Computed values

LDA predicts that HfSnO4 (Cmmm) (-1.5% uniaxial strain along [010]) has a lowest q = 0 optical phonon frequency ν_opt (minus sign if imaginary) of 78.87 cm⁻¹.
r²SCAN gives lutetium silver magnesium sulfide (LuAgMgS3) (P3m1, trigonal) a mass density of 5.31 g cm⁻³, a formation energy ΔE_cp relative to the most competing phases of 41 meV per atom and an atomisation energy per atom of 4.49 eV/atom.
HSE06+D3 predicts that La2GeI2 (P-3m1, trigonal) has a net magnetic moment μ of 0.0 μ_B/atom.
r2SCAN+U predicts that NiMn2F6 (C2/c) has a site magnetic moment (max.) of 4.23 Bohr magnetons, a spontaneous magnetization of 0.00 T and a lowest energy among non-FM spin configurations, referenced to FM of -15.8 meV per magnetic atom.
r²SCAN predicts that the Rb-Co-In compound RbCo2In9 (P6/mmm, hexagonal) has a mass density of 7.23 g cm⁻³, an atomisation energy per atom of 2.76 eV/atom and a density of states at the Fermi level of 0.23 per eV per atom.
r²SCAN predicts that the Th-Ga-Al compound ThGaAl (P6_3/mmc, hexagonal) has a mass density of 8.01 g cm⁻³, a formation energy ΔE_cp relative to the most competing phases of -11 meV per atom, an atomisation energy per atom of 4.77 eV/atom and a density of states at the Fermi level of 0.20 per eV per atom.
r²SCAN predicts that PtGeS (Pmn2_1, orthorhombic) has an ε_∞ of 15.89, a lowest optical phonon frequency of 98 cm⁻¹, a highest zone-centre phonon wavenumber with the longitudinal-optical (LO) correction of 363 cm⁻¹, a largest principal refractive index of 4.08 and an average Born effective charge of Pt of -1.98 e.
SevenNet-l3i5 (machine-learned potential) predicts that ordered PbS0.2Se0.8 (Immm, orthorhombic) (remark: without LO-TO splitting) has an ω_max(Γ) of 174 cm⁻¹.
r²SCAN gives AgRuF7 (C2) a mass density of 3.70 g cm⁻³, a formation energy ΔE_cp relative to the most competing phases of 37 meV per atom and an atomisation energy per atom of 3.42 eV/atom.
LDA predicts that a two-dimensional (2D) nanosheet of CdI2-type magnesium iodide (P-3m1, trigonal) (3-layer) has a cleavage energy of 0.1 J/m².
HSE06 predicts that LaAsO3 (P21/m) has a theoretical minimum direct energy gap of 3.98 eV.
r²SCAN gives the Zr-Ru-Pt compound Zr2RuPt (Fm-3m, cubic) a hyperbolic window width ΔE of 0.00 eV, a C* of 8, a lightness index L* of 68, an a* (CIE 1976 L*a*b*) of 8, a b* (yellowness/blueness) of -3 and a lowest principal plasma energy of 5.96 eV.
r2SCAN+U+rVV10 gives thallium vanadium iodide (TlVI4) (P-1, triclinic) a mass density of 5.82 g cm⁻³ and a formation energy ΔE_cp relative to the most competing phases of 31 meV per atom.
GGA-PBE gives tungsten molybdenum carbide (WMoC) (I-4m2, tetragonal) an electronic DOS in a window of about ±0.2 eV centered on the Fermi energy of 0.409 states/eV per atom.
r2SCAN+rVV10 predicts that TlC4Br (Immm, orthorhombic) has a bulk modulus B_0 of 70 GPa.
r²SCAN predicts that thiogallate-type cadmium thioaluminate has a mass density of 3.07 g cm⁻³, a formation energy ΔE_cp relative to the most competing phases of -42 meV per atom and an atomisation energy per atom of 4.03 eV/atom. Experiment gives it a density of 3.06 g/cm³ (thiogallate).
HSE06 gives PbF2 (lead fluoride) (P-62c, hexagonal) a theoretical minimum direct energy gap of 5.06 eV. Experiment gives PbF2 (CaF2 type, Fm-3m) a band gap of 5.0 eV (approximate).
GGA-PBE gives niobium iridium silicide (Nb3Ir2Si3) (Cmcm, orthorhombic) (non-spin-polarized) a mean atomic volume of 15 Å³/atom.
r2SCAN+rVV10 gives SrAuTeF (Cmme, orthorhombic) a formation enthalpy of -2.1 eV/atom.
GLLB-SC predicts that cesium tantalum sulfide (Cs3TaS4) (Pnma, orthorhombic) has a theoretical GLLB-SC direct–fundamental gap difference of 0.00 eV.
GGA-PBEsol predicts that LiZnP (lithium zinc phosphide) (F-43m, cubic) has a speed of sound (longitudinal, polycrystalline) of 6.191 km s⁻¹, an aggregate shear-wave velocity V_S of 3.830 km s⁻¹ and a Debye temperature derived from elastic moduli of 507.4 K.
r²SCAN predicts that Pr2Mg5Bi5 (R-3m) has a mass density of 6.66 g cm⁻³ and a density of states at the Fermi level of 0.204 per eV per atom.
r2SCAN+rVV10 predicts that beta-bismuth monoiodide has an electron effective mass of 0.22 m_0. In experiments on it, the electron mass is 0.15 m_e (2.6e+18 carriers per cm³, in the basal plane, Shubnikov-de Haas cyclotron mass).
r2SCAN+D3(BJ) predicts that the (100) surface of HfZrCN (Pmn21) (9.7 Å film) has an electronic DOS in a window of about ±0.2 eV centered on the Fermi energy of 0.414 states/eV per atom.